Computed values

According to r²SCAN+rVV10, tetragonal CuAg2SbTe4 (I-42m) has a wavelength (dip in reflectance) of 630 nm and a reflectance (dip in reflectance) of 29 %. At the r²SCAN level, monoclinic Co3WNb (Cc) shows a density of states within about 0.2 eV of the Fermi level of 0.749 states/eV per atom. At the r²SCAN+DMFT at 600 K with a fixed double counting level, rhombohedral Co2Fe3 (R-3m) (double counting: fixed, kelvin: 600) shows a magnetic ions' share of the states at the poorer edge of the gap by DMFT, taken as 0 if there is no gap or a wide band sets it of 0.00 %. According to r²SCAN, IrGeP (Pmn21) (at 300 K) has a frequency below which heat is carried (50%) of 83 cm-1 and a frequency below which heat is carried (90%) of 156 cm-1. According to HSE06, Zn on Al's site next to interstitial Cu in alpha-Al2O3 (R-3c) (remark: Zn_Al–Cu_i can rearrange into a lower defect) has a net spin moment (charge +1) of 1 μB and a net spin moment (charge 0) of 0 μB. At the HSE06 level, H_i in monoclinic ZnP2S6 (C2/c) shows a transition level above valence band (+1/-1) of 1.39 eV and a transition level below conduction band (+1/-1) of 1.66 eV. According to r²SCAN, NbMnGe (P-62m) has an absorption of a small sphere in water (400 to 700 nm) of 14 μm²/μm³ and an absorption of a small sphere in water (700 to 1350 nm) of 4.4 μm²/μm³. According to r²SCAN+rVV10 with HSE06 band edges, Li_Hg in monoclinic SnHgAg2Te2S2 (C2) has a transition level above valence band (0/-1) of 0.12 eV and a transition level below conduction band (0/-1) of 0.53 eV. At the r²SCAN level, the (0001) surface plane of rhombohedral Pt3B2 (R-3c) (terminated by B over 3 Pt) shows a work function of 5.18 eV. At the vdW-DF-cx level, HgZnSn2Sb4 (Aem2) (remark: doubtful: it includes the strain energy of another functional's geometry) shows an energy of formation of 0.07 eV/atom. At the r²SCAN level, RbTl(BH4)2 (R-3m) shows an energy above hull of 6 meV/atom, a cohesive energy of 3.09 eV/atom, a density of 3.31 g/cm³ and a formation energy with spin-orbit coupling of -0.250 eV/atom. At the r²SCAN+U level, monoclinic WLaBa2O6 (C2/m) shows a rms displacement at 298 K (W, a) of 0.081 Å, a rms displacement at 298 K (W, b) of 0.063 Å, a rms displacement at 298 K (W, c) of 0.069 Å, a rms displacement at 298 K (O, a) of 0.124 Å, a rms displacement at 298 K (O, b) of 0.127 Å and a rms displacement at 298 K (O, c) of 0.112 Å. According to r²SCAN+rVV10, tetragonal In2GeSe (I-42d) (remark: may be too low, without LO-TO splitting) has a highest phonon frequency of 247 cm-1. At the r²SCAN+rVV10 level, the (102) surface of SbAs3Te6 (P21/m) shows a surface energy of 0.28 J/m2. At the r²SCAN+SOC level, electrons in CdAl4P4Se (R3m) shows a Seebeck coefficient at 300 K (doping 1e+18 per cm³) of -475 μV/K, a Seebeck coefficient at 300 K (doping 1e+19 per cm³) of -280 μV/K, a Seebeck coefficient at 300 K (doping 1e+20 per cm³) of -113 μV/K and a Seebeck coefficient at 300 K (doping 1e+21 per cm³) of -21 μV/K. According to r²SCAN, tetragonal GaNi3La2Ge4 (P-4m2) has a unscreened plasma energy of free electrons of 4.30 eV, a least unscreened plasma energy over polarisations of 2.50 eV, a lowest plasmon of 15.12 eV, a sunlight absorbed by an opaque piece of 46 %, a daylight through a 10 nm film of 29 % and a width of hyperbolic range of 0.00 eV. According to r²SCAN shifted to the HSE06 gap, RbCl2F7 (P-1) has an onset of direct absorption at 1 per μm of 4.96 eV, a theoretical onset above band gap of 0.12 eV, a direct absorption at 589 nm of 0.00 per μm and an efficiency of an ideal solar cell 0.5 μm thick by direct absorption of 0.0 %. According to r²SCAN+U, triclinic NiAg4F7 (P-1) has a shear modulus of 16.0 GPa, a Young's modulus of 44.1 GPa, a Poisson ratio of 0.37, a density of 6.43 g/cm³, a hydrostatic bulk modulus of 43.7 GPa and a universal anisotropy index of 5.1. According to r²SCAN+rVV10, the Pm-3m Ca3BiN(110)/Pbcm TlF(100) interface has a work of separation of 0.433 J/m², a shortest distance across of 2.21 Å and an interface dipole of -0.247 eV. At the r²SCAN level, orthorhombic Ir2Mg5Sr (Immm) shows a bulk modulus of 54 GPa. According to PET-OMat-S (machine-learned potential), rhombohedral Zn2SeTe (R3m) (R3m-type order, 50% pairs of dissimilar atoms) has a volume of 26.6 Å³/atom. According to r²SCAN+U, SrLa3Ti4O12 (P1) has a hole mass (normal to the ab plane) of 4.8 m_e, a hole mass (at 9° from [110]) of 7.0 m_e and a hole mass (at 10° from [1−10]) of 9.4 m_e. According to optB88-vdW, L12 Cu3Au (Pm-3m) has a volume of 13.5 Å³/atom. In the lab, it shows a volume of 13.08 Å³/atom (diffraction). At the r²SCAN with HSE06 band edges level, Mo_V in orthorhombic VCu2RbS4 (Ama2) (remark: further charges may be stable) shows a unpaired electrons (charge +1) of 0.00 and a unpaired electrons (charge 0) of 1. At the r²SCAN level, a random substitutional alloy of LuxTb1−xVO4 (x = 0.5) (I4_1/amd) shows an energy of formation of -3.28 eV/atom. According to r²SCAN, HZO (P2_1) has an electron density of states mass of 7.0 m_e, an effective density of conduction states at 300 K of 4.6e+20 per cm³, a distance to the next conduction band of 0.00 eV, a hole mass of 2.2 m_e, a hole density of states mass of 2.7 m_e and an effective density of valence states at 300 K of 1.1e+20 per cm³. According to r²SCAN+rVV10, monoclinic C17H15NS (P2_1) has an energy above hull of 167 meV/atom, a cohesive energy of 5.12 eV/atom and a density of 1.35 g/cm³. According to mTASK, the (101) surface plane of tetragonal Hf5N4 (I4/m) (t_film = 11.5 Å) has a work function of 2.53 eV. At the r²SCAN level, tetragonal Co2V2Y (I4/mmm) shows a field gradient Vzz (Y) of 2.46 ×10²¹ V/m², a field gradient's asymmetry (Y) of 0.00, a field gradient Vzz (V) of 3.42 ×10²¹ V/m², a field gradient's asymmetry (V) of 0.00, a quadrupole coupling size (V) of 4.30 MHz and a highest NQR line (V) of 0.921 MHz. According to r²SCAN, the (041) surface plane of orthorhombic Pd4Ca2Ge3 (Cmce) has a surface energy of 1.01 J/m2. At the r²SCAN level, orthorhombic IrSr2O5 (Pnma) shows a volume of 13.5 Å³/atom. At the r²SCAN+rVV10 level, tetragonal Sn2BeMgAs4 (I-4) (for T = 600 K) shows a lattice thermal conductivity (a) of 7.3 W/(m K), a lattice thermal conductivity (b) of 7.3 W/(m K) and a lattice thermal conductivity (c) of 6.6 W/(m K).